Simulation summary

r2SCAN predicts that Ba8Rh3Au2 (C2/m, monoclinic) has a states at Fermi level with spin-orbit coupling of 0.54 per eV per atom. r2SCAN predicts that a neutral missing Si atom (VSi) in Cu4NiSi2S7 (P1, triclinic) (site 1a at 0.72 0.42 0.14, Si-rich) has a unrelaxed formation energy of 4.28 eV. r2SCAN gives pyrochlore Eu2Ir2O7 a mean Bader basin volume (Eu) of 14.9 Å³, a mean Bader basin volume (Ir) of 12.3 Å³ and a mean Bader basin volume (O) of 11.7 Å³. r2SCAN+rVV10 predicts that ordered Sr0.5Ca0.5Sb2 (P-1, triclinic) (+1% biaxial strain in the (001) plane) has a volume of 31 Å³/atom. r2SCAN gives Mg3IrZn2 (P2/m) an elastic constant (C44) of 72.0 GPa, an elastic constant (C55) of 16.9 GPa, an elastic constant (C66) of 84.1 GPa, an elastic constant (C25) of 0.2 GPa and an elastic constant (C35) of 0.1 GPa. r2SCAN gives YPdSi3 (P2/m, monoclinic) a permittivity at 633 nm (ε1) of 5.0 and a permittivity at 633 nm (ε2) of 18. HSE06 predicts that the Mg–La complex (MgHf–LaZr) in ordered Hf0.5Zr0.5O2 (Pc, monoclinic) (an ordered alloy) has a net spin moment (charge -3) of 0 μB. rMS-RPBEl predicts that VH4O2Br2 (C2/m, monoclinic) (remark: not the ground state) has a formation energy of -0.9 eV/atom. r2SCAN+rVV10 predicts that GeI2O6F2 (P21, monoclinic) has a mean Bader charge (Ge) of 2.69 e, a mean Bader charge (I) of 2.80 e, a mean Bader charge (O) of -1.13 e and a mean Bader charge (F) of -0.75 e. HSE06 predicts that V2GaC MAX phase (+1% biaxial strain in the (0001) plane) has a density of states within about 0.2 eV of the Fermi level of 0.420 states/eV per atom, an energy relative to the unstrained cell of 2.886 meV/atom and a mean in-plane stress, positive in tension of 3.749 GPa. r2SCAN+rVV10 gives P42/mnm Ti2N(210) on P21/c Co2Al9(101) a work of separation of 3.76 J/m² and a shortest distance across of 1.98 Å. PBEsol gives a neutral Bi antisite on the In site (BiIn) (site 2 of 3) in In5Sn2Bi4 (P2/m, monoclinic) (33-atom cell, from the pure elements) a formation energy of 0.1 eV. r2SCAN gives Ba2IrGa3 (P63/mmc) a field gradient Vzz (Ba) of 6.83 ×10²¹ V/m², a field gradient's asymmetry (Ba) of 0.00, a quadrupole coupling size (Ba) of 39.0 MHz, a highest NQR line (Ba) of 19.5 MHz, a field gradient Vzz (Ga) of -10.2 ×10²¹ V/m² and a field gradient's asymmetry (Ga) of 0.63. r2SCAN+rVV10 predicts that TaSe3 (tantalum triselenide) (P21/m, monoclinic) (at 600 K) (remark: metallic, and in good metals electrons carry most of the heat; the lattice part leaves out scattering by electrons, so may be too high) has a lattice thermal conductivity of 2.0 W/(m K), an isotopically pure lattice thermal conductivity of 2.0 W/(m K), a lattice thermal conductivity in 100 nm grains of 1.5 W/(m K), a lattice thermal diffusivity of 1.1 mm²/s, an isochoric heat capacity of 1.88 MJ/(m³ K) and a heat capacity weighted anharmonic linewidth percent of frequency of 2.3. PBEsol gives LaRu2Si2N (I4/mmm) a lowest optical phonon at the zone centre (negative if imaginary) of 79.16 cm⁻¹. r2SCAN gives CrSb2 (chromium diantimonide) (C2/c, monoclinic) an electrons per atom (filled shells, Cr 3d) of 5.0, a band centre from the Fermi level (filled shells, Cr 3d) of -1.93 eV, an electrons per atom (filled shells, Sb 5s) of 1.7, a band centre from the Fermi level (filled shells, Sb 5s) of -9.42 eV, an electrons per atom (filled shells, Sb 5p) of 3.4 and a band centre from the Fermi level (filled shells, Sb 5p) of -2.96 eV. HSE06+D3 predicts that YAuGe (P63mc, hexagonal) has a Debye temperature of 315 K. Experiment gives it a Debye temperature of 289 K (calorimetric, T^3 term of the low-temperature specific heat). r2SCAN predicts that LaHf2F11 (Ibam, orthorhombic) has a shear modulus of 45.5 GPa, a Young's modulus of 116 GPa, a Poisson ratio of 0.28, a density of 5.37 g/cm³, a hydrostatic bulk modulus of 82.7 GPa and a universal anisotropy index of 0.63. PBEsol gives ZnTe (zinc telluride) (R3m, rhombohedral) (remark: without LO-TO splitting) a highest zone-center phonon frequency of 201 cm-1. When ZnTe (zinc blende, F-43m) is measured, the highest zone-centre phonon is 177 cm⁻¹ (single crystal, 300 K, off-resonance Raman). r2SCAN+U gives ScGeMoO6 (P42nm, tetragonal) an electron mass (in the ab plane) of 4.7 m_e and an electron mass (along c) of 11 m_e. r2SCAN gives VO2F (P31) a volume of 12 Å³/atom. r2SCAN gives Mg6AuZn (I4/mmm) a computed band gap of 0.0 eV. Meep, on r2SCAN predicts that Sr3Ag4Ga4 (Immm) (gap: HSE06, wavelength: 365, period: 100, width: 30, height: 150) has a wire-grid extinction ratio at 365 nm of 8.8 dB and a wire-grid transmittance at 365 nm of 51 %. r2SCAN+U gives Li4NiOsO6 (C2, monoclinic) a Neel temperature of 137 K, a mean field temperature of 246 K, a Curie Weiss temperature of 123 K, a magnon bandwidth of 105 meV, a fastest magnon speed of 15 km/s and a slowest magnon speed of 1.9 km/s.